compound & space group & system & method & remark & result & experimental value \\
\hline
xenotime HoPO$_4$ & - & - & GGA-PBEsol & - & volume 11.9 Å³ per atom & volume = 11.86 Å³/atom (diffraction) \\
KFeO2 & P213 & - & GGA-PBEsol & - & density 3.24 g/cm³; energy above competing phases 24 meV/atom & - \\
Cu$_2$Bi$_2$O$_2$TeSe & #99 & - & HSE & - & calculated least direct gap 0.76 eV; calculated band gap with spin-orbit coupling 0.25 eV; calculated least direct gap with spin-orbit coupling 0.28 eV & - \\
film of TaSn$_2$ on AlP(001) & - & - & r²SCAN & - & interface energy 1.12 J/m² & - \\
h-BN & #194 & $\mathrm{H_{i}}$–$\mathrm{N_{B}}$ complex & r²SCAN & the host may rearrange around N_B–H_i(-1) & transition level above valence band (0/-1) 3.41 eV; transition level above valence band (-1/-2) 3.95 eV & - \\
AgNi$_4$Nd & #216 & - & GGA-PBEsol & doubtful & density of states within about 0.2 eV of the Fermi level 1.810 states/eV per atom; spin polarisation near the Fermi level 69.57 %; largest spin moment on one atom 2.963 μB & - \\
hexagonal InFeO$_3$ & #194 & - & r²SCANh & - & formation energy -1.83 eV per atom & - \\
rhombohedral TiBaO$_3$ & #160 & $\mathrm{Ta_{Ti}}$ defect, at the chemical potential limit most favorable to the defect & r²SCAN with HSE06 band edges & further charges may be stable & formation energy with Fermi level in mid gap -1.37 eV & - \\
Ba$_2$Ge$_2$Te$_5$ & #33 & $\mathrm{As_{Te}}$ defect, Wyckoff site 4a, x = 0.06, y = 0.68, z = 0.95 & r²SCAN+rVV10 with HSE06 band edges & - & zero phonon line (electron capture at charge 0) 0.93 eV; relaxation energy (electron capture at charge 0) 0.12 eV; emission peak if radiative (electron capture at charge 0) 0.81 eV; emission width at 300 K (electron capture at charge 0) 0.19 eV & - \\
ordered Cd$_{0.5}$Zn$_{0.5}$SiP$_2$ & #82 & $\mathrm{As_{Si}}$ defect, Wyck. 2b, frac. coords. 0 0 0.5 & r²SCAN with HSE06 band edges & - & transition level above valence band (+1/0) 1.59 eV; transition level below conduction band (+1/0) 0.54 eV; transition level above valence band (0/-1) 1.91 eV; transition level below conduction band (0/-1) 0.22 eV & - \\
Zn$_2$Ag$_4$La & #139 & - & r²SCAN & - & width of hyperbolic range 0.00 eV; mean interband ε2 from 800 to 2500 nm 36 & - \\
Ti$_3$BC$_2$ & #63 & - & r²SCAN & - & formation energy -0.96 eV per atom & - \\
TiMoN2 & P63/mmc & - & r²SCAN & - & shear modulus 138 GPa; Young's modulus 363 GPa & - \\
ordered CdSe$_{1.5}$S$_{0.5}$ & #4 & - & r²SCAN+rVV10 & - & calculated band gap 1.08 eV & - \\
HfSc$_2$N$_3$ & #164 & - & r²SCAN & - & formation energy -2.15 eV per atom & - \\
Mg4TeSe3 & R3m & - & r²SCAN and r²SCAN+rVV10 & - & largest Pockels coefficient 0.48 pm/V; largest n3r 4.58 pm/V; largest n3r over the permittivity along the field 0.67 pm/V & - \\
Ir$_5$WV$_4$ & #123 & - & r²SCAN & - & states at the Fermi level per eV per atom of its element (V 3d) 1.26; states at the Fermi level per eV per atom of its element (W 5d) 0.62; states at the Fermi level per eV per atom of its element (Ir 5d) 0.39 & - \\
Al$_3$Ta$_5$ & #69 & $\mathrm{V_{Ta}}$ (q = 0) defect (11-fold site), 32-atom simulation cell & r²SCAN & - & density of states within about 0.4 eV of the Fermi level 0.500 states/eV per atom & - \\
BaSrCaMoO6 & F-43m & - & r²SCAN & signs depend on the cell's orientation & second-harmonic coefficient (d14) -0.53 pm/V & - \\
CoNiInSb & Pmma & - & r²SCAN+rVV10 & - & density of states within about 0.4 eV of the Fermi level 0.541 states/eV per atom; spin polarisation near the Fermi level -19.15 %; largest spin moment on one atom 1.313 μB & - \\
erbium nickel arsenide (Er$_{2}$NiAs$_{2}$) & P6$_{3}$/mmc, #194 & holes & HSE & - & Seebeck coefficient at 900 K (doping 1e+18 per cm³) -26 μV/K; Seebeck coefficient at 900 K (doping 1e+19 per cm³) -26 μV/K; Seebeck coefficient at 900 K (doping 1e+20 per cm³) -24 μV/K; Seebeck coefficient at 900 K (doping 1e+21 per cm³) -1 μV/K & - \\
a-As–Te–S (5 at.% As, 50 at.% Te and 45 at.% S) & - & - & r²SCAN+rVV10 & a learned potential made the glass; this method failed its lab check; its conductivities tend to be low & Allen-Feldman thermal conductivity (100 K) 0.128 W/(m K); Allen-Feldman thermal conductivity (150 K) 0.134 W/(m K); Allen-Feldman thermal conductivity (200 K) 0.137 W/(m K); Allen-Feldman thermal conductivity (250 K) 0.138 W/(m K); Allen-Feldman thermal conductivity (400 K) 0.139 W/(m K); Allen-Feldman thermal conductivity (500 K) 0.139 W/(m K) & - \\
ReSnO$_4$Cl & #31 & - & r²SCAN+rVV10 & - & field gradient Vzz (Cl) 8.47 ×10²¹ V/m²; field gradient's asymmetry (Cl) 0.57; quadrupole coupling size (Cl) 16.7 MHz; highest NQR line (Cl) 8.81 MHz & - \\
InCuPdMg & #216 & - & r²SCAN & - & electrons per atom (filled shells, In 5p) 2.9; band centre from the Fermi level (filled shells, In 5p) -3.20 eV & - \\